B6N5P (P-6m2), at 4 GPa
functional: r2SCAN+D3(BJ)
lattice parameter a: 2.635 Å
c lattice constant: 18.71 Å
ρ_calc: 2.448 g/cm³
mean NN distance: 1.521 Å
minimum distance from B to its nearest neighbors: 1.521 Å
longest B–neighbour distance in the first coordination sphere: 1.521 Å

In2GaN3 (#164), (0001)-plane biaxial strain: +3%
functional: DFT-PBEsol
lattice parameter a: 3.280 Å
c lattice constant: 7.713 Å
ρ_calc: 7.889 g/cm³
mean NN distance: 2.268 Å
minimum distance from Ga to its nearest neighbors: 2.216 Å
longest Ga–neighbour distance in the first coordination sphere: 2.216 Å

fcc Ca
functional: DFT-PBEsol
lattice parameter a: 5.439 Å
ρ_calc: 1.654 g/cm³
mean NN distance: 3.846 Å
minimum interatomic distance: 3.846 Å
experiment: a = 5.582 Å (fcc), density 1.54 g/cm³ (given as relative density)

Ge2PBr, Si(P) defect in a sheet, +2% in-plane biaxial strain, 1 in 8 substituted
functional: DFT-PBEsol
lattice parameter a: 3.805 Å
unit-cell edge length b: 4.505 Å
separation of the outermost nuclei along the surface normal: 8.454 Å
average of the 4 shortest interatomic distances from the doping site: 2.455 Å
per-atom area change ΔA/A_0: 0.000 %

A15 Nb3Sn (Pm-3n)
functional: DFT-r2SCAN
lattice parameter a: 5.302 Å
ρ_calc: 8.857 g/cm³
mean NN distance: 2.729 Å
experiment: a = 5.282 Å (diffraction), density 8.92 g/cm³ (Cr3Si type, from X-ray cell, X-ray density)

NbSiAs (#129), (001)-plane biaxial strain: -2%
functional: DFT-PBEsol
lattice parameter a: 3.405 Å
c lattice constant: 7.962 Å
ρ_calc: 7.048 g/cm³
mean NN distance: 2.563 Å
minimum distance from As to its nearest neighbors: 2.642 Å
longest As–neighbour distance in the first coordination sphere: 2.976 Å
experiment: unstrained NbSiAs (P4/nmm): a = 3.491, c = 7.899 Å (diffraction)

Na2LiSbO4 (#187), Mg(Li) defect, ε_biaxial = -1%, strain plane (0001) in the ordered-cell basis, doping level 1/4
functional: DFT-PBEsol
lattice parameter a: 3.566 Å
c lattice constant: 9.439 Å
average of the 3 shortest interatomic distances from the doping site: 1.983 Å
relative change in mean atomic volume: 1.330 %

half-Heusler TiPtGe (F-43m), at 3 GPa
functional: DFT-PBEsol
lattice parameter a: 5.885 Å
ρ_calc: 10.29 g/cm³
mean NN distance: 2.548 Å
minimum distance from Ge to its nearest neighbors: 2.548 Å
longest Ge–neighbour distance in the first coordination sphere: 2.548 Å
volume change: -1.705 %
experiment: TiPtGe (F-43m) at ambient pressure: a = 5.935 Å (powder, diffraction)

W2Mo2S7Se (#156), Bi(Se) defect, substitution level 1/4
functional: PBE+D3(BJ)
lattice parameter a: 3.167 Å
c lattice constant: 24.61 Å
average of the 3 shortest interatomic distances from the doping site: 2.865 Å
relative change in mean atomic volume: 1.065 %

Hf2NbVN4 (#12), -1.6% [010] uniaxial strain
functional: DFT-PBEsol
lattice parameter a: 10.23 Å
unit-cell edge length b: 3.067 Å
c lattice constant: 5.415 Å
ρ_calc: 11.07 g/cm³
mean NN distance: 2.159 Å
minimum distance from N to its nearest neighbors: 2.139 Å

AgCuS (#63)
functional: DFT-PBEsol
lattice parameter a: 3.905 Å
unit-cell edge length b: 6.726 Å
c lattice constant: 8.048 Å
ρ_calc: 6.392 g/cm³
mean NN distance: 2.297 Å
experiment: a = 4.06, b = 6.66, c = 7.99 Å (diffraction, on the paper's own axes), density 6.26 g/cm³ (stromeyerite)

WMo3S7Se (#156), (0001)-plane biaxial strain: -1%
functional: PBE+D3(BJ)
lattice parameter a: 3.134 Å
c lattice constant: 24.45 Å
ρ_calc: 6.189 g/cm³
mean NN distance: 2.406 Å
minimum distance from Mo to its nearest neighbors: 2.388 Å
longest Mo–neighbour distance in the first coordination sphere: 2.509 Å